{"compound": "BaInGa", "space_group": "C2/m", "method": "r²SCAN", "mean atomic volume [A^3/atom]": 29}
{"compound": "orthorhombic ZrTi2S (zirconium titanium sulfide)", "space_group": "Cmcm, no. 63", "method": "r²SCAN", "mean atomic volume [A^3/atom]": 16}
{"compound": "tetragonal Cr-Re compound Cr5Re2", "space_group": "I4/mmm, no. 139", "method": "PET-OMat-S (machine-learned potential)", "mean atomic volume [A^3/atom]": 13}
{"compound": "tetragonal Ba2ZrGeO6", "space_group": "P4/mmm, no. 123", "method": "MS1", "mean atomic volume [A^3/atom]": 13}
{"compound": "monoclinic FeGaAlRhO6", "space_group": "Cm, no. 8", "method": "r²SCAN+U", "mean atomic volume [A^3/atom]": 11}
{"compound": "rhombohedral Cr2CdC (chromium cadmium carbide)", "space_group": "R3m, no. 160", "method": "r²SCAN", "mean atomic volume [A^3/atom]": 13}
{"compound": "rhombohedral Sc2ZnHfO6 (scandium zinc hafnium oxide)", "space_group": "R3, no. 146", "method": "MACE-MPA-0+D3(BJ) (machine-learned potential)", "mean atomic volume [A^3/atom]": 12}
{"compound": "B2 RuGa", "method": "BLYP", "mean atomic volume [A^3/atom]": 15, "experiment": "volume 13.64 Å³/atom (diffraction)"}
{"compound": "rhombohedral GeCl3", "space_group": "R-3, no. 148", "method": "CHGNet 0.3.0+D3(BJ) (machine-learned potential)", "mean atomic volume [A^3/atom]": 29}
{"compound": "orthorhombic Zr-V-W compound ZrVW", "space_group": "Imma, no. 74", "system": "-1.2% [001] uniaxial strain", "method": "PBEsol", "mean atomic volume [A^3/atom]": 17}
{"compound": "SnTe5", "space_group": "P2/m", "method": "r²SCAN+rVV10", "mean atomic volume [A^3/atom]": 32}
{"compound": "tetragonal ordered CoGa0.8Al0.2", "space_group": "P4/mmm, no. 123", "system": "+0.75% [110] uniaxial strain", "method": "r²SCAN+rVV10", "mean atomic volume [A^3/atom]": 11}
{"compound": "CdGa2SiN4", "space_group": "R-3", "method": "r²SCAN", "mean atomic volume [A^3/atom]": 17}
{"compound": "hexagonal silicon carbide", "space_group": "P-6m2, no. 187", "system": "at 2 GPa", "method": "LDA", "mean atomic volume [A^3/atom]": 12, "experiment": "SiC (R3m) at ambient pressure: volume 10.35 Å³/atom (diffraction)"}
{"compound": "tetragonal Mg-Au-Ga compound Mg2Au2Ga", "space_group": "P4/mbm, no. 127", "method": "r²SCAN", "mean atomic volume [A^3/atom]": 19}
{"compound": "triclinic ZrAuCl6 (zirconium gold chloride)", "space_group": "P-1, no. 2", "system": "-2% isotropic strain within the (010) plane", "method": "optB88-vdW", "mean atomic volume [A^3/atom]": 25}
{"compound": "cubic Mn-Pd-Zn compound MnPdZn2", "space_group": "Fm-3m, no. 225", "method": "r²SCAN", "mean atomic volume [A^3/atom]": 14}
{"compound": "cubic Pb3SiTe4", "space_group": "Pm-3m, no. 221", "method": "r²SCAN+rVV10", "mean atomic volume [A^3/atom]": 32}
{"compound": "monoclinic MgFeGa4O8 (magnesium iron gallium oxide)", "space_group": "Cm, no. 8", "method": "r²SCAN+U", "mean atomic volume [A^3/atom]": 10}
{"compound": "rhombohedral Sb4Te3", "space_group": "R-3m, no. 166", "method": "rev-vdW-DF2", "mean atomic volume [A^3/atom]": 32, "experiment": "volume 31.50 Å³/atom (293 K, diffraction)"}
{"compound": "tetragonal LiAuAl2Se4 (lithium gold aluminum selenide)", "space_group": "I-42m, no. 121", "method": "r²SCAN", "mean atomic volume [A^3/atom]": 24}
{"compound": "orthorhombic Rb3TaS2Se2", "space_group": "Fmm2, no. 42", "method": "LDA", "mean atomic volume [A^3/atom]": 31}
{"compound": "hexagonal BaGeTeO6", "space_group": "P-6c2, no. 188", "method": "HSE06", "mean atomic volume [A^3/atom]": 15}
{"compound": "rhombohedral AuB4 (gold boride)", "space_group": "R-3m, no. 166", "method": "PBEsol", "mean atomic volume [A^3/atom]": 9}